Simulation summary

- rhombohedral MgCd4S2Se3 (No. 160): PBEsol (remark: doubtful) direction-averaged optical dielectric constant 6.707, κl,avg (300 K) 5.640 W/(m·K), phonon thermal conductivity perpendicular to the c-axis at 300 K 6.254 W/(m·K), lattice thermal conductivity in the c direction at 300 K 4.413 W/(m·K), direction-averaged lattice contribution to the thermal conductivity at 300 K with every element isotopically pure 5.754 W/(m·K), direction-averaged n(0) 2.590
- trigonal germanium nitride (Ge3N4) (No. 159): PBEsol direction-averaged optical dielectric constant 5.192, direction-averaged n(0) 2.279, refractive index difference ne − no -0.011; vs experiment: Ge3N4 (Fd-3m): refractive index = 2.4 (Brillouin scattering combined with laser ultrasonics)
- monoclinic K2HSI (No. 11): r²SCAN+D3(BJ)-ATM direction-averaged optical dielectric constant 2.765, direction-averaged n(0) 1.663
- TlCu3S2 (P-3m1): PBEsol (remark: doubtful) direction-averaged optical dielectric constant 9.210, κl,avg (300 K) 0.928 W/(m·K), phonon thermal conductivity perpendicular to the c-axis at 300 K 1.176 W/(m·K), lattice thermal conductivity in the c direction at 300 K 0.431 W/(m·K), direction-averaged lattice contribution to the thermal conductivity at 300 K with every element isotopically pure 0.930 W/(m·K), direction-averaged n(0) 3.035
- rhombohedral BaCa2SeO6 (No. 148), +2% (0001) biaxial strain, out-of-plane dimension fixed: r²SCAN+D4 direction-averaged optical dielectric constant 3.546, direction-averaged n(0) 1.883, refractive index difference ne − no -0.010
- CsRbTl2Hg2S4 (P2): PBEsol direction-averaged optical dielectric constant 5.332, direction-averaged n(0) 2.309
- rhombohedral K3Ag3Sb2 (No. 166): PBEsol (remark: doubtful) direction-averaged optical dielectric constant 9.405, κl,avg (300 K) 0.550 W/(m·K), phonon thermal conductivity perpendicular to the c-axis at 300 K 0.601 W/(m·K), lattice thermal conductivity in the c direction at 300 K 0.447 W/(m·K), direction-averaged lattice contribution to the thermal conductivity at 300 K with every element isotopically pure 0.551 W/(m·K), direction-averaged n(0) 3.067
- monoclinic Bi2SO6 (No. 15): AK13 direction-averaged optical dielectric constant 4.544, direction-averaged n(0) 2.132
- tetragonal Li5PO (No. 123): PBEsol+D3(BJ) (remark: doubtful) direction-averaged optical dielectric constant 5.396, direction-averaged n(0) 2.323
- Cu2SiS2Te (Imm2): PBEsol (remark: doubtful) direction-averaged optical dielectric constant 10.63, direction-averaged n(0) 3.260
- Ca2LaNbO6 (R3), +1% biaxial strain in the (0001) plane: GAM direction-averaged optical dielectric constant 4.455, direction-averaged n(0) 2.111, refractive index difference ne − no -0.065
- monoclinic Rb2KInIBr3 (No. 6): PBEsol direction-averaged optical dielectric constant 3.284, direction-averaged n(0) 1.812
- IrSnS (P21/c): PBEsol (remark: doubtful) direction-averaged optical dielectric constant 19.13, direction-averaged n(0) 4.373
- rhombohedral NaF3 (No. 166): PBEsol direction-averaged optical dielectric constant 2.721, direction-averaged n(0) 1.650, refractive index difference ne − no 0.752
- monoclinic Zn2SeS (No. 8): r2SCAN direction-averaged optical dielectric constant 5.847, direction-averaged n(0) 2.418